Simulation summary

According to r²SCAN+rVV10, Ba6Bi2SbN in P21/c has an average volume per atom of 41 A^3/atom.
At the DFT (r2SCAN) level, IrPS in P21/c shows a formation energy per atom of -0.8 eV/atom.
At the r²SCAN+rVV10 level, NaBiCd2Cl8 in P2/m shows a ΔE(VB1–VB2) of 0.27 eV.
According to DFT (r2SCAN), MgZr2Cu2 in P4/mbm has a distance between nearest copper atoms of 2.56 Å, a minimum Zr–Cu interatomic distance of 2.71 Å and a minimum Mg–Cu interatomic distance of 2.91 Å.
At the r²SCAN+U level, Tl2Pu2Br7 in Cmmm shows a spin polarization of the current of 100 %.
At the r²SCAN+U level, orthorhombic perovskite sodium nickel fluoride shows a vibrational Helmholtz energy A_vib at 50 K of 48 meV/atom, a vibrational Helmholtz energy A_vib at 100 K of 46 meV/atom, a vibrational Helmholtz energy A_vib at 200 K of 35 meV/atom, a vibrational Helmholtz energy A_vib at 298 K of 14 meV/atom, a vibrational Helmholtz energy A_vib at 600 K of -89 meV/atom and a vibrational Helmholtz energy A_vib at 1000 K of -284 meV/atom.
According to hybrid DFT (HSE06), lutetium on the silicon site in a-Si42.86N57.14 (site-averaged) (remark: this method missed its lab check in oxides; a learned potential made the glass; only 3 of 6 sites gave a value) has an E_vert(0→-1) referenced to the valence band maximum of 1.30 eV and an EC − Et, vertical transition 0 → -1 of 2.77 eV.
At the DFT (r2SCAN) level, interstitial F next to interstitial H in zinc-blende SiGe in F-43m (an ordered alloy) (remark: F_i can rearrange into a lower defect) shows a pair binding energy ((F_i–H_i)^{0} from F_i^{-1} + H_i^{+1}, positive means attraction) of 1.17 eV.
At the r²SCAN+rVV10 level, a-Ga11Te89 (remark: a learned potential made the glass; its conductivities tend to be high) shows a Cahill minimum lattice thermal conductivity at 300 K of 0.23 W m⁻¹ K⁻¹, a Cahill–Pohl κ_min(T → ∞) of 0.23 W m⁻¹ K⁻¹, a longitudinal speed of sound of 2.18 km s⁻¹ and a shear wave speed of 1.17 km s⁻¹.
According to DFT (r2SCAN), YAu3Al3 in P21/m has an unscreened Drude plasma energy of 4.34 eV, a lowest bare plasma energy over all polarisations of 3.05 eV, a lowest volume plasmon energy Ep of 13.65 eV, a total solar absorptance of an opaque surface of 39 %, a T_vis of a 10 nm film of 26 % and an energy width ΔE of the hyperbolic window of 0.00 eV.
According to phonons alone in r²SCAN, at 300 K, Sc2GaAs in Cmcm has an electron mean free path λ at 300 K (r2SCAN, with any SOC correction) of 8.2 nm and a phonon contribution to the electrical resistivity at 300 K at the r2SCAN level, with any spin-orbit coupling (SOC) correction included of 34.63 micro-ohm cm.
According to r²SCAN+rVV10, Ag14Mg2Te9 in P-1 has a Vzz(Mg) of -0.29 ×10²¹ V/m², an EFG asymmetry parameter η at the Mg site of 0.77, an absolute value of eQV_zz/h at the magnesium nucleus of 1.40 MHz and a highest pure quadrupole resonance frequency of magnesium of 0.385 MHz.
At the SevenNet-l3i5 (machine-learned potential) level, Li6PO5F in F-43m shows a min. optical phonon freq. at Γ (imag. as negative) of -184.5 1/cm.
At the DFT-LDA level, CdPbSnSe2Te in Imm2 shows an average volume per atom of 27 A^3/atom.
According to DFT (r2SCAN), Cr5P4 in I4/m has a formation energy per atom of -0.4 eV/atom.
According to DFT (r2SCAN), Ca3Ag2Al in P4/mmm has a wavelength of the reflectance dip of 440 nm and a reflectance at the dip of 46 %.
At the DFT (r2SCAN) level, Ti3Ir2Zn in P-3m1 shows a Ti 3d projected DOS at the Fermi level (states/eV per Ti atom) of 1.07, an Ir 5d projected DOS at the Fermi level (states/eV per Ir atom) of 0.50 and a Zn 3d projected DOS at the Fermi level (states/eV per Zn atom) of 0.014.
According to DFT (r2SCAN), the (10-11) surface of FeNb4S8 in P63/mmc (ending in half a plane of S over half a plane of Fe, half a plane of S, 2 S and 4 Nb) has a vacuum work function of 5.1 eV.
At the r²SCAN+rVV10 level, CsTlAgTe2 in C2/m shows a Tl 6s projected DOS at the Fermi level (states/eV per Tl atom) of 0.18, a Tl 6p projected DOS at the Fermi level (states/eV per Tl atom) of 0.040, an Ag 4d projected DOS at the Fermi level (states/eV per Ag atom) of 0.015, a Te 5s projected DOS at the Fermi level (states/eV per Te atom) of 0.007 and a Te 5p projected DOS at the Fermi level (states/eV per Te atom) of 0.23.
At the DFT (r2SCAN) level, C13H10N2O in P21 shows a non-SOC r2SCAN band gap of 2.79 eV.
At the r²SCAN+rVV10 level, K2Sc2Bi2Se in I4/mmm shows a mean imaginary part of the interband dielectric function from 800 to 2500 nm of 6.0.
According to r²SCAN+rVV10, Pt3S in I4/mmm has an average volume per atom of 17 A^3/atom.
According to DFT-LDA, a (010) film of RuSnSe (about 9 Å thick (on the ordered crystal's own axes), with Te for the outermost Se) has a vacuum work function of 4.4 eV.
Experimentally, FeSe2 (Pnnm) has a volume of 16.52 Å³/atom (198 K, diffraction). At the PBEsol, at 300 K with vibrations, on the crystal relaxed again in that level, marcasite-type iron diselenide in Pnnm shows an average volume per atom of 16 A^3/atom.
According to r²SCAN+rVV10 with HSE06 band edges, Se on Al's site in AgAlSiSe4 in I-4 (remark: further charges may be stable) has a full width at half maximum of the emission band at 300 K for electron capture at charge 0 of 0.34 eV.
At the HSE06 + spin-orbit coupling level, Al0.125Ga0.875As/In0.125Al0.0625Ga0.8125As0.1875P0.8125 on GaAs(001) shows a CBO (In0.125Al0.0625Ga0.8125As0.1875P0.8125 − Al0.125Ga0.875As) of 0.144 eV, a VBO (Al0.125Ga0.875As − In0.125Al0.0625Ga0.8125As0.1875P0.8125) of 0.229 eV, a calculated bandgap of Al0.125Ga0.875As of 1.44 eV and a calculated bandgap of In0.125Al0.0625Ga0.8125As0.1875P0.8125 of 1.81 eV.
According to DFT (PBEsol), Cu2HgSiS2Se2 in Fmm2 has a polycrystalline shear wave velocity of 2.138 km s⁻¹ and an elastic Debye temperature θD of 261.8 K.
At the DFT (r2SCAN) level, the (11-28) surface of SmNiP in P63/mmc (no spin) shows a vacuum work function of 3.4 eV.
According to r²SCAN+U, Rb2NaCeBr6 in P21/c has an onset of opposite-spin states below the top of the valence band of 1.55 eV and a spin splitting between the conduction band edges of 0.87 eV.
According to DFT (r2SCAN), Zr2NiPdCu2Al2 in P-4m2 has a Zr 4d projected DOS at the Fermi level (states/eV per Zr atom) of 0.65, a Ni 3d projected DOS at the Fermi level (states/eV per Ni atom) of 0.44, a Pd 4d projected DOS at the Fermi level (states/eV per Pd atom) of 0.16, a Cu 3d projected DOS at the Fermi level (states/eV per Cu atom) of 0.14 and an Al 3p projected DOS at the Fermi level (states/eV per Al atom) of 0.27.
At the optB86b-vdW level, Cu3Au-type Pt3In shows a min. optical phonon freq. at Γ (imag. as negative) of 98.81 1/cm.
At the DFT (r2SCAN) level, SrNiCuSi in P63mc shows a formation energy per atom of -0.4 eV/atom.